First-principles data

Q: What does r2SCAN meta-GGA give for aluminum monosulfide (AlS) in I4/mmm?
A: The V/N is 17 Å³ per atom.

Task: estimate the DFT (PBEsol) result for Sn4AuPd2 in C2/m.
Answer: V/N 22 Å³ per atom

Task: estimate the DFT-LDA result for Hg4SiGe3Te4 in P3m1 (biaxially strained by -1.5% in the (0001) plane).
Answer: V/N 24 Å³ per atom

Q: What does r2SCAN meta-GGA give for hcp gadolinium?
A: The V/N is 34 Å³ per atom.
As measured, it has a volume of 33.05 Å³/atom (106 K, diffraction).

Task: estimate the r2SCAN meta-GGA result for IrNb in P4/mmm.
Answer: V/N 16 Å³ per atom
In experiments on it, the volume is 15.67 Å³/atom (diffraction).

Task: estimate the r2SCAN meta-GGA result for Ru6Cd5P in Immm (at 20 GPa).
Answer: V/N 14 Å³ per atom

Q: What does r2SCAN+rVV10 give for strontium subnitride (Sr2N) in R-3m?
A: The V/N is 29 Å³ per atom.

Q: What does rev-vdW-DF2 give for W2TiMoS8 in P3m1 (+0.8% biaxial strain in the (0001) plane)?
A: The V/N is 18 Å³ per atom.